Simulation summary

According to r²SCAN, RbBaRhH6 [No. 216] has a n(Rb 4p) per atom summed over filled states of 6.0, a band center ε_4p − E_VBM of occupied Rb states of -9.28 eV, a n(Ba 5p) per atom summed over filled states of 6.0, a band center ε_5p − E_VBM of occupied Ba states of -11.62 eV, a n(Rh 4d) per atom summed over filled states of 8.3 and a band center ε_4d − E_VBM of occupied Rh states of -0.91 eV.
According to r²SCAN, GaGe3N5 [No. 12] has a net magnetization of 0.00 μ_B/atom.
According to r²SCAN, BiSbTeO6 [No. 163] has a mean Bader basin volume V_Bader of Bi of 18.6 Å³, a mean Bader basin volume V_Bader of Sb of 9.1 Å³, a mean Bader basin volume V_Bader of Te of 14.5 Å³ and a mean Bader basin volume V_Bader of O of 14.6 Å³.
At the r²SCAN level, LiAgTc2O8 [P-3m1] shows an effective hole mass parallel to the ab plane of 7.8 m0.
At the r2SCAN+rVV10 with HSE06 band edges level, In_Al in ordered In0.5Al0.5As [No. 160] (in the growth regime where the defect forms most readily) (remark: Its formation energy is below zero at every Fermi level, so either the crystal takes up this defect in bulk, or a competing phase that would limit it isn't listed) shows a defect formation energy at mid-gap of -0.12 eV.
According to HSE, Na3MoCl6 [P-31c] has a calculated smallest direct gap of 4.06 eV.
At the r2SCAN+rVV10 level, BaAu2Bi2 [I4/mmm] shows an energy width ΔE of the hyperbolic window of 0.95 eV and a ⟨ε2^inter⟩ (800–2500 nm) of 13.
At the r²SCAN level, CaPdGa [No. 62] shows an unscreened free-electron (Drude) plasma energy of 4.29 eV, a minimum unscreened plasma energy over polarizations of 3.26 eV, an energy of the lowest-lying plasmon of 6.45 eV, a plasmonic quality factor −ε1/ε2 at 633 nm of 0.78, a solar energy absorption of an opaque layer of 35 % and a T_vis of a 10 nm film of 38 %.
According to r2SCAN shifted to the HSE06 gap, SrLuCuSeS2 [Cmcm] has a refractive index for 589 nm light polarised parallel to the a-axis of 2.62, a refractive index n along [010] at λ = 589 nm of 2.53 and a refractive index n in the crystallographic c direction at λ = 589 nm of 2.62.
According to r²SCAN, CsMnTc2O8 [No. 12] has an average manganese spin moment with its induced spin polarisation included of 3.99 μ_B.
At the r²SCAN level, WPt3Zn2 [No. 123] shows a shortest Pt–Zn distance of 2.67 Å and a shortest W–Pt distance of 2.76 Å.
At the OFR2 level, W2N3Br3 [No. 6] (remark: doubtful: it includes the strain energy of another functional's geometry) shows an E_form of -0.34 eV/atom.
According to r2SCAN with HSE06 band edges, O_i in scheelite-type yttrium orthotantalate (in the growth regime where the defect forms most readily) has a defect formation energy at mid-gap of 1.66 eV.
According to PBE0, Na7Be8GaCmO4(AsO4)7 [No. 5] has an E_form of -2.06 eV/atom.
At the r²SCAN level, hexagonal chromium disilicide (evaluated at temperature T = 300 K) shows a κ_lat (a axis) of 25 W/mK, a κ_lat (b axis) of 25 W/mK and a lattice thermal conductivity along the c axis of 34 W/mK. Experimentally, CrSi2 (P6222) has a thermal conductivity of 10.5 W/(m K) (single crystal, in the basal plane, 300 K, less the electrons' part) and a thermal conductivity of 14.5 W/(m K) (single crystal, along c, 300 K, less the electrons' part).
According to r²SCAN, Hf2ZrSiSe8 [P-42m] has an average electron effective mass of 0.25 m0.